Calculated properties

At the MACE-MPA-0 (machine-learned potential) level, Al6LuTi (No. 123) (remark: without LO-TO splitting) shows a maximum zone-center phonon frequency (no LO-TO splitting) of 306 1/cm.
At the DFT (r2SCAN) level, O12Se3Te (No. 3) (under +1.5% shear between [001] and [010]) (remark: without LO-TO splitting) shows a maximum zone-center phonon frequency (no LO-TO splitting) of 780 1/cm.
According to rigid-ion Morse (force field), Ba4CaO5 (I4/m) (remark: without LO-TO splitting) has a maximum zone-center phonon frequency (no LO-TO splitting) of 413 1/cm.
According to DFT (r2SCAN), AgScO2 (R-3m) (remark: without LO-TO splitting) has a maximum zone-center phonon frequency (no LO-TO splitting) of 587 1/cm.
According to rVV10, Ge2H6O2Se (Cmcm) (remark: without LO-TO splitting) has a maximum zone-center phonon frequency (no LO-TO splitting) of 2133 1/cm.
According to DFT-PBEsol, NiAu5Ag2 (I4/mmm) (remark: without LO-TO splitting) has a maximum zone-center phonon frequency (no LO-TO splitting) of 172 1/cm.
According to HSEsol, AgCaGaLa (No. 216) (remark: without LO-TO splitting) has a maximum zone-center phonon frequency (no LO-TO splitting) of 175 1/cm.
At the PET-OMat-S (machine-learned potential) level, Hg3Ta (No. 187) (remark: without LO-TO splitting) shows a maximum zone-center phonon frequency (no LO-TO splitting) of 140 1/cm.
At the MACE-MPA-0 (machine-learned potential) level, Sc2NiIn (P4/mmm) (remark: without LO-TO splitting) shows a maximum zone-center phonon frequency (no LO-TO splitting) of 207 1/cm.
According to DFT-PBEsol, CdK2O4Sn (No. 82) (remark: without LO-TO splitting) has a maximum zone-center phonon frequency (no LO-TO splitting) of 645 1/cm.
At the r2SCAN+D3(BJ) level, CSe2TaV (No. 156) (cell parameters taken from TaNbCSe2) (remark: without LO-TO splitting) shows a maximum zone-center phonon frequency (no LO-TO splitting) of 534 1/cm.
According to DFT-PBEsol, Pd2ZnZr (No. 139) (remark: without LO-TO splitting) has a maximum zone-center phonon frequency (no LO-TO splitting) of 217 1/cm.
At the DFT-PBE level, rock-salt IK (remark: without LO-TO splitting) shows a maximum zone-center phonon frequency (no LO-TO splitting) of 88 1/cm. In the lab, IK (Fm-3m) shows a highest zone-centre phonon of 101 cm⁻¹ (film, far-infrared transmission).
According to PET-OMat-S (machine-learned potential), CrSc5 (No. 65) (remark: not the ground state; without LO-TO splitting) has a maximum zone-center phonon frequency (no LO-TO splitting) of 240 1/cm.
At the SevenNet-0 (machine-learned potential) level, GePt3Si2Ti3 (No. 44) (remark: without LO-TO splitting) shows a maximum zone-center phonon frequency (no LO-TO splitting) of 289 1/cm.
At the r2SCAN+U level, FeO6SbV (No. 102) (remark: without LO-TO splitting) shows a maximum zone-center phonon frequency (no LO-TO splitting) of 785 1/cm.
According to r2SCAN+U, O6TiV2 (No. 136) (remark: without LO-TO splitting) has a maximum zone-center phonon frequency (no LO-TO splitting) of 815 1/cm.
According to DFT-PBEsol, Ru2V (No. 71) (+1.6% biaxial strain parallel to (100), zero out-of-plane strain) (remark: without LO-TO splitting) has a maximum zone-center phonon frequency (no LO-TO splitting) of 220 1/cm.
At the DFT (r2SCAN) level, AgLiSe6Sr2Y2 (No. 38) (remark: without LO-TO splitting) shows a maximum zone-center phonon frequency (no LO-TO splitting) of 405 1/cm.
According to DFT-PBEsol, Si11Sn (No. 156) (remark: without LO-TO splitting) has a maximum zone-center phonon frequency (no LO-TO splitting) of 490 1/cm.
According to rev-vdW-DF2, ClH2La (No. 166) (remark: without LO-TO splitting) has a maximum zone-center phonon frequency (no LO-TO splitting) of 1134 1/cm.
At the MACE-MPA-0 (machine-learned potential) level, ZnSnO3 (Amm2) (remark: without LO-TO splitting) shows a maximum zone-center phonon frequency (no LO-TO splitting) of 667 1/cm.
At the DFT-PBEsol level, BGa2InPSb3 (No. 8) (under biaxial strain of +2% in the (010) plane) (remark: without LO-TO splitting) shows a maximum zone-center phonon frequency (no LO-TO splitting) of 567 1/cm.
According to PET-OMat-S+D3(BJ) (machine-learned potential), ordered In0.25Ga0.75Se0.75S0.25 (No. 6) (remark: without LO-TO splitting) has a maximum zone-center phonon frequency (no LO-TO splitting) of 310 1/cm.
At the PET-OMat-S (machine-learned potential) level, AuBi2Cs3K2 (No. 166) (remark: without LO-TO splitting) shows a maximum zone-center phonon frequency (no LO-TO splitting) of 123 1/cm.
According to r2SCAN+rVV10, CCuN2 (No. 63) (remark: without LO-TO splitting) has a maximum zone-center phonon frequency (no LO-TO splitting) of 2042 1/cm.
According to SevenNet-l3i5 (machine-learned potential), Co3Mn5Ta3Zn (No. 156) (remark: without LO-TO splitting) has a maximum zone-center phonon frequency (no LO-TO splitting) of 325 1/cm.
At the DFT-PBEsol level, Sn3GeSe4 (R3m) (remark: without LO-TO splitting) shows a maximum zone-center phonon frequency (no LO-TO splitting) of 147 1/cm.
According to MACE-MPA-0 (machine-learned potential), AlO6Pb2Ta (No. 225) (remark: without LO-TO splitting) has a maximum zone-center phonon frequency (no LO-TO splitting) of 766 1/cm.
According to optB88-vdW, Au2InSb (No. 123) (remark: without LO-TO splitting) has a maximum zone-center phonon frequency (no LO-TO splitting) of 137 1/cm.
At the PET-OMat-S (machine-learned potential) level, Sc3Li4Si4 (Immm) (remark: without LO-TO splitting) shows a maximum zone-center phonon frequency (no LO-TO splitting) of 536 1/cm.
At the MACE-MPA-0 (machine-learned potential) level, Rh4Ni (I4/m) (remark: without LO-TO splitting) shows a maximum zone-center phonon frequency (no LO-TO splitting) of 195 1/cm.